TaSi7C2Ge6 in Imm2 was studied in GFN1-xTB (tight binding), where its cell volume per atom equals 19.5 A^3/atom.

tetragonal Ba2SeH2 in #139 was studied in HSE, where its cell volume per atom equals 24.2 A^3/atom.

tetragonal YTiGa in #129 was studied in r²SCAN, where its cell volume per atom equals 21.8 A^3/atom.

Within r²SCAN, tetragonal V5Cr3 in #123 (+2% uniaxial strain along [110]) is found to have a cell volume per atom of 12.4 A^3/atom.

Er2OBr3 in C2/m was studied in r2SCAN+rVV10, where its cell volume per atom equals 24.4 A^3/atom.

TlMn(BO3)2 in P-1 was studied in r2SCAN+U, where its cell volume per atom equals 10.3 A^3/atom.

Within r²SCAN, orthorhombic HfCu2Zn5 in #71 is found to have a cell volume per atom of 14.3 A^3/atom.

Within r²SCAN, RaNb2Xe5F22 in Fmmm is found to have a cell volume per atom of 19.9 A^3/atom.

orthorhombic PtAgCuAl3 in #25 was studied in PET-OMAD-S (machine-learned potential), where its cell volume per atom equals 16.9 A^3/atom.

Within HSE, tetragonal Li2LaGaSe4 in #121 is found to have a cell volume per atom of 22.9 A^3/atom.

Within r²SCAN, monoclinic CaAl4Si2O11 in #9 is found to have a cell volume per atom of 9.0 A^3/atom.

Within r2SCAN+rVV10, orthorhombic NaCdBi in #62 is found to have a cell volume per atom of 28.1 A^3/atom.

Within r²SCAN, tetragonal Ba2Ta5O9 in #123 is found to have a cell volume per atom of 13.3 A^3/atom.

Within r²SCAN, Mn2GaN in C2/m is found to have a cell volume per atom of 12.0 A^3/atom.

When RbLuSe2 (R-3m) is measured, the volume is 29.06 Å³/atom (153 K, diffraction). Within r2SCAN+rVV10, hexagonal RbLuSe2 in #194 is found to have a cell volume per atom of 28.8 A^3/atom.

monoclinic Cs2Cr3Hf4Si3O24 in #5 was studied in r²SCAN, where its cell volume per atom equals 16.1 A^3/atom.

cubic GeTe2 in #205 was studied in PET-OMat-S (machine-learned potential), where its cell volume per atom equals 31.5 A^3/atom.

Within GGA-PBEsol, CrSbF6 in R-3 (remark: doubtful: two programs disagree under PBEsol) is found to have a cell volume per atom of 15.1 A^3/atom.

tetragonal LaGeAl3 in #107 was studied in OFR2, where its cell volume per atom equals 20.3 A^3/atom.

Within r2SCAN+rVV10, SrCuSb in P-6m2 is found to have a cell volume per atom of 25.9 A^3/atom.

RbPbIrH6 in P3m1 was studied in GGA-PBEsol, where its cell volume per atom equals 13.9 A^3/atom.

orthorhombic CaLaCuSi3 in #69 was studied in r²SCAN, where its cell volume per atom equals 20.9 A^3/atom.

Within r²SCAN, orthorhombic Cs3RbOI2 in #71 (-1% biaxial strain in the (001) plane) is found to have a cell volume per atom of 45.0 A^3/atom.

hexagonal NaAuSe in #194 was studied in LDA, where its cell volume per atom equals 21.5 A^3/atom.